{"compound": "Hf₂ZrSe₂Te₄", "space_group": "P3m1, No. 156", "system": "+1.6% strain applied along the [11-20] axis", "method": "HSE06+D3(BJ)", "calculated band gap Eg [eV]": 0.00}
{"compound": "ordered MgSe₀.₇₅S₀.₂₅", "space_group": "Pmn2₁, No. 31", "method": "r2SCAN+rVV10 and r2SCAN", "αe": 0.754, "electron polaron binding energy Ep [meV]": 34, "polaron effective mass m*p (electron) [m₀]": 0.26, "hole Fröhlich coupling constant": 1.84, "hole polaron stabilization energy [meV]": 86, "hole-polaron mass m_pol [m₀]": 2.1}
{"compound": "thallium chromium sulfide Tl₂CrS₃", "space_group": "C2/c, No. 15", "method": "r2SCAN+rVV10", "energy above hull (E_hull) [meV per atom]": 111, "E_coh [eV per atom]": 3.52, "ρ [g cm⁻³]": 6.26, "formation energy with SOC [eV per atom]": -0.520}
{"compound": "ordered Cd₀.₂₅Zn₀.₇₅O", "space_group": "Pmn2₁, No. 31", "method": "r2SCAN", "energy above hull (E_hull) [meV per atom]": 25, "E_coh [eV per atom]": 3.62, "ρ [g cm⁻³]": 6.05}
{"compound": "cesium praseodymium mercury selenide CsPrHgSe₃", "space_group": "Cmcm, No. 63", "method": "r2SCAN+rVV10", "electron DOS effective mass [m₀]": 0.28, "NC (300 K) [cm⁻³]": 3.8e+18, "gap to the next-higher conduction band [eV]": 0.79, "mh [m₀]": 0.80, "effective hole mass for density of states calculations [m₀]": 1.1, "hole effective density of states (Nv) at 300 K [cm⁻³]": 2.9e+19}
{"compound": "magnesium vanadium oxide Mg₂VO₄", "space_group": "Cm, No. 8", "method": "r2SCAN", "E_f [eV per atom]": -2.76}
{"compound": "CaTa₂O₃(PO₄)₂", "space_group": "C2/c, No. 15", "method": "HSE06", "calculated band gap Eg [eV]": 5.02}
{"compound": "Nb-W-Mo compound NbW₅Mo", "space_group": "Fmm2, No. 42", "system": "+0.75% biaxial strain parallel to (001)", "method": "PET-MAD-S 1.6 (machine-learned potential)", "strain energy Es [meV per atom]": 2.118, "⟨σ∥⟩ (tension positive) [GPa]": 2.785}
{"compound": "theta-Al₂O₃", "system": "vacancy–N complex (VAl–NO)", "method": "HSE06", "remark": "N_O–v_Al(+4) may not be converged; N_O–v_Al can rearrange into a lower defect", "total magnetization for charge state q = +4 [μB]": 0}
{"compound": "Sc4Rh2PdAg", "space_group": "R-3m", "method": "r2SCAN", "zz component of the Rh electric-field-gradient tensor in its principal axis system [×10²¹ V/m²]": -0.54, "asymmetry parameter η of the Rh EFG tensor": 0.00, "zz component of the Pd electric-field-gradient tensor in its principal axis system [×10²¹ V/m²]": 0.67, "asymmetry parameter η of the Pd EFG tensor": 0.00, "size of the Pd NMR quadrupolar coupling CQ [MHz]": 10.6, "highest Pd NQR frequency [MHz]": 3.19}
{"compound": "rubidium bismuth sulfide RbBi₃S₅", "space_group": "Pnma, No. 62", "method": "r2SCAN+rVV10 shifted to the HSE06 gap", "refractive index n along [100] at λ = 589 nm": 3.51, "nb(589 nm)": 3.65, "refractive index along the c axis at 589 nm": 3.53}
{"compound": "Cd₂MgSe₂Te", "space_group": "P3m1, No. 156", "method": "PBEsol", "lowest optical phonon frequency at Γ (imaginary shown as negative) [cm⁻¹]": 30.65, "κl,avg (300 K) [W/m·K]": 5.231, "lattice thermal conductivity perpendicular to the c axis at 300 K [W/m·K]": 5.584, "phonon thermal conductivity along the c-axis at 300 K [W/m·K]": 4.525, "average κL at 300 K (isotopically pure) [W/m·K]": 5.346}
{"compound": "barium magnesium antimonide BaMg₂Sb₂", "space_group": "P-3m1, No. 164", "method": "r2SCAN+rVV10", "C11 [GPa]": 78.5, "C12 [GPa]": 23.2, "C13 [GPa]": 22.7, "C33 [GPa]": 74.8, "C44 [GPa]": 31.2, "C14 [GPa]": 8.0}
{"compound": "scandium indium tin carbide Sc₄InSnC₂", "space_group": "P-6m2, No. 187", "method": "r2SCAN", "E_f [eV per atom]": -0.73}
{"compound": "yttrium nickel rhodium germanide Y₂NiRh₃Ge₄", "space_group": "P-4m2, No. 115", "method": "r2SCAN", "N(EF) [per eV per atom]": 0.45}
{"compound": "AlF3", "space_group": "P4/nmm", "system": "interstitial Al", "method": "r2SCAN with HSE06 band edges", "ZPL (h⁺ capture at q = +2) [eV]": 5.20, "reorganization energy for hole capture by the q = +2 defect [eV]": 3.68, "emission maximum assuming radiative hole capture by a center of charge +2 [eV]": 1.53, "full width at half maximum of the emission band at 300 K for hole capture at charge +2 [eV]": 1.12}
{"compound": "AgAuTeS₃", "space_group": "P2₁/m, No. 11", "method": "r2SCAN", "one-dimensional rms displacement of Ag atoms at 0 K [Å]": 0.052, "one-dimensional rms displacement of Au atoms at 0 K [Å]": 0.034, "one-dimensional rms displacement of Te atoms at 0 K [Å]": 0.041, "one-dimensional rms displacement of S atoms at 0 K [Å]": 0.053}
{"compound": "Y₃RhIr₂Ga₂Sn", "space_group": "Amm2, No. 38", "method": "r2SCAN", "volume per atom [Å^3/atom]": 19.7}
{"compound": "MnPt (001) on ZnGa₂O₄ (100)", "method": "r2SCAN+rVV10", "shortest distance across the interface [Å]": 1.89, "potential step due to the interface dipole [eV]": -1.43}
{"compound": "low quartz (SiO₂)", "system": "Li–Al complex (Liᵢ–Al_{Si})", "method": "HSE06", "remark": "some electrons of Al_Si–Li_i(-2) may be the host's own; shallow levels aren't counted", "most negative stable charge state [e]": -2}
{"compound": "Mg-Pt-Ga compound Mg₂Pt₃Ga", "space_group": "R-3m, No. 166", "method": "r2SCAN", "bulk modulus K [GPa]": 154}
{"compound": "lanthanum cobalt gallium oxide La₂CoGaO₆", "space_group": "R-3, No. 148", "system": "T/K = 600", "method": "r2SCAN+U", "median free path of the heat carriers [nm]": 1.4, "median phonon group velocity (heat-carrying modes) [km/s]": 2.5, "κ-weighted median phonon relaxation time [ps]": 0.75}
{"compound": "cesium neptunium vanadium bromide CsNpVBr₆", "space_group": "P312, No. 149", "method": "r2SCAN+U", "zz component of the Cs electric-field-gradient tensor in its principal axis system [×10²¹ V/m²]": -5.19, "asymmetry parameter η of the Cs EFG tensor": 0.00, "size of the Cs NMR quadrupolar coupling CQ [MHz]": 0.430, "highest Cs NQR frequency [MHz]": 0.092, "zz component of the V electric-field-gradient tensor in its principal axis system [×10²¹ V/m²]": -0.33, "asymmetry parameter η of the V EFG tensor": 0.00}
{"compound": "Pb₂(SeO₄)F₂", "space_group": "C2/c, No. 15", "system": "n-type conduction", "method": "r2SCAN + spin-orbit coupling", "peak τ-scaled power factor σS²/τ at 300 K [×10¹⁰ W/(m K² s)]": 13, "peak τ-scaled power factor σS²/τ at 600 K [×10¹⁰ W/(m K² s)]": 28, "peak τ-scaled power factor σS²/τ at 900 K [×10¹⁰ W/(m K² s)]": 36}
{"compound": "Sr-Pt-Ag compound Sr₂Pt₅Ag₅", "space_group": "Pmmm, No. 47", "method": "r2SCAN", "imaginary part of the dielectric constant due to interband transitions at 3 eV": 11, "imaginary part of the dielectric constant due to interband transitions at 5 eV": 3.9}
{"compound": "terbium manganese carbide Tb₃Mn₂C₆", "space_group": "P6₃/m, No. 176", "method": "r2SCAN", "total mag. moment w/o 4f contribution [μB per formula unit]": 2.91, "magnetization excluding 4f moments [T]": 0.24, "percent spin polarization at the Fermi level excluding 4f moments": -1}
{"compound": "Sc-Mn-Pt compound Sc₃MnPt₄", "space_group": "P4/mmm, No. 123", "method": "r2SCAN", "shear modulus [GPa]": 40.3, "modulus of elasticity [GPa]": 111, "Poisson's ratio ν": 0.38, "ρ [g cm⁻³]": 11.8, "bulk modulus B [GPa]": 154, "universal anisotropy index A^U": 2.0}
{"compound": "NbMoCo2", "space_group": "Cmmm", "method": "r2SCAN", "ρ(300 K) [μΩ·cm]": 14.7}
{"compound": "WZ GaAs", "method": "PBEsol+D3(BJ)", "volume per atom [Å^3/atom]": 22.4, "observed": "GaAs (F-43m): volume = 22.59 Å³/atom (diffraction)"}
{"compound": "Ce2ThO6", "space_group": "I4/mmm", "method": "r2SCAN shifted to the HSE06 gap", "direct optical absorption onset E_onset at 1 μm⁻¹ [eV]": 3.53, "calculated onset energy in excess of the band gap Eg [eV]": 0.06, "direct optical absorption onset E_onset at 10 μm⁻¹ [eV]": 3.70, "linear absorption coefficient (direct transitions, 589 nm) [per μm]": 0.00, "theoretical maximum power conversion efficiency of a 0.5 μm thick solar cell from direct absorption [%]": 1.1}
{"compound": "Y2Si2O7", "space_group": "P21/m", "method": "r2SCAN", "αe": 3.18, "electron polaron binding energy Ep [meV]": 196, "polaron effective mass m*p (electron) [m₀]": 1.3, "hole Fröhlich coupling constant": 6.33, "mean longitudinal optical phonon energy [meV]": 59}
{"compound": "Y₆PTe₅", "space_group": "C2/m, No. 12", "method": "r2SCAN+rVV10", "shear modulus [GPa]": 34.2, "modulus of elasticity [GPa]": 87.5, "Poisson's ratio ν": 0.28, "ρ [g cm⁻³]": 5.93, "bulk modulus B [GPa]": 65.7, "universal anisotropy index A^U": 1.4}